Calculated properties

Crystal, Symmetry, Case, Functional, Remark, Result, measured
SrSb2O6, P63/mcm, -, DFT-r2SCAN, -, "single-axis rms displacement u_rms (Sr, 298 K) 0.085 Å; single-axis rms displacement u_rms (Sb, 298 K) 0.067 Å; single-axis rms displacement u_rms (O, 298 K) 0.088 Å", -
strontium nickel arsenide (SrNi2As), R-3m, -, DFT-PBEsol, -, compression modulus 83 GPa, -
TaNbO5, Pnma, "neutral O vacancy, O-rich", DFT-r2SCAN, -, formation energy 5.14 eV, -
C13H14N6O6, P-1, -, r²SCAN+rVV10, -, electron effective mass me* at 5° to [1−10] 13 m₀; electron effective mass me* at 10° to [110] 17 m₀, -
W2Rh9Cu, P4/mmm, -, DFT-r2SCAN, -, Drude plasma frequency 5.01 eV; root mean square (RMS) electron velocity on the Fermi surface 4.65 ×10⁵ m/s; electrical resistivity times electron MFP 9.52 ×10⁻¹⁶ Ω m²; lowest Drude plasma frequency 3.84 eV; Drude plasma energy (maximum over directions) 5.51 eV; product of resistivity and electron mean free path along the most favourable axis 7.91 ×10⁻¹⁶ Ω m², -
wurtzite AlN, P63mc, aluminum vacancy paired with carbon incorporated on the nitrogen sublattice (V(Al)–C(N)), PBE0, C_N–v_Al(+4) can rearrange into a lower defect; C_N–v_Al(+4) may not be converged; C_N–v_Al(+3) can rearrange into a lower defect; C_N–v_Al(+3) may not be converged; C_N–v_Al can rearrange into a lower defect, charge-state transition level (4+/3+) referenced to the VBM 1.23 eV, -
Hg2SiTe4, I-42m, -, mBEEF, -, calculated Eg^dir 0.927 eV, -
lithium cadmium uranium sulfide (Li2CdUS4), P2/m, -, DFT-r2SCAN, -, energy above the hull (EAH) 31 meV/atom; cohesive energy Ec 4.13 eV/atom; density ρ 5.10 g cm⁻³, -
TaPd2, Immm, -, optPBE-vdW, "doubtful: the average over energy may be far from the value at the Fermi level itself, and can even change the other way", density of states N(E) averaged over approximately EF ± 0.2 eV 0.603 states/eV per atom, -
PbN3Cl, P21/m, -, DFT-r2SCAN, -, average atomic basin volume of lead from Bader analysis 21.9 Å3; average atomic basin volume of nitrogen from Bader analysis 12.5 Å3; average atomic basin volume of chlorine from Bader analysis 26.4 Å3, -
potassium sodium zinc fluoride (K3NaZn2F9), P-3m1, -, DFT-r2SCAN, -, cell volume per atom 13.6 Å^3/atom, -
Ca3Au2In intermetallic, P4/mmm, -, DFT-r2SCAN, -, reflectivity (450 nm) 44 %; reflectivity (550 nm) 50 %; reflectivity (633 nm) 66 %; reflectivity (650 nm) 70 %, -
strontium zinc molybdenum oxide (Sr2ZnMoO6), I4/m, -, DFT-r2SCAN, -, energy above the hull (EAH) 3 meV/atom; cohesive energy Ec 5.37 eV/atom; density ρ 5.79 g cm⁻³, -
BiSrO2Br, Cmcm, -, DFT-r2SCAN, -, electron Fröhlich parameter αe 3.18; binding energy of the electron polaron 113 meV; Fröhlich polaron coupling constant for holes 7.24; mean LO phonon frequency ωLO 35 meV, -
Mg3Ni2O6, C2/m, -, DFT-r2SCAN, -, E_f -1.94 eV/atom, -
Cr2AlB2, Cmmm, "(100) surface, 8.7 Å film", MACE-MPA-0 (machine-learned potential), -, surface energy 2.98 J/m², -
Ba3Sr4Sn4 intermetallic, Immm, -, DFT-r2SCAN, -, 5p orbital population per Ba atom (occupied states) 6.0; centre of gravity of the occupied Ba 5p states with respect to the top of the valence band -14.36 eV; 5s orbital population per Sn atom (occupied states) 1.7; centre of gravity of the occupied Sn 5s states with respect to the top of the valence band -6.55 eV; 5p orbital population per Sn atom (occupied states) 4.2; centre of gravity of the occupied Sn 5p states with respect to the top of the valence band -1.13 eV, -
InCuSeS, Cc, "copper vacancy (V(Cu)), at the chemical potential limit most favorable to the defect", r²SCAN with HSE06 band edges, -, midgap formation energy 0.25 eV, -
lutetium aluminum nitride (LuAl2N3), Imm2, -, DFT-HSE06, -, compression modulus 174 GPa, -
Al3Rh2FeZr2Hf, Amm2, -, DFT-r2SCAN, -, density of states at the Fermi energy 0.50 per eV per atom, -
TaN(001) (rock salt structure)/Re(0001) interface, -, -, r²SCAN+rVV10, -, contact angle θ 80.5 degrees; metal–substrate distance 2.25 Å, -
YGa intermetallic, Cmcm, -, r²SCAN+rVV10, -, cell volume per atom 23.6 Å^3/atom, volume = 23.79 Å³/atom (diffraction)
trigonal Sb2Te(0001) on top of orthorhombic Sr3SiO(010), -, -, r²SCAN+rVV10, -, shortest interatomic distance across the interface 3.24 Å; interfacial dipole 1.57 eV, -
Zr2Hg3In3 intermetallic, Pmmm, -, r²SCAN+rVV10, -, magnetization M 0.00 μ_B/atom, -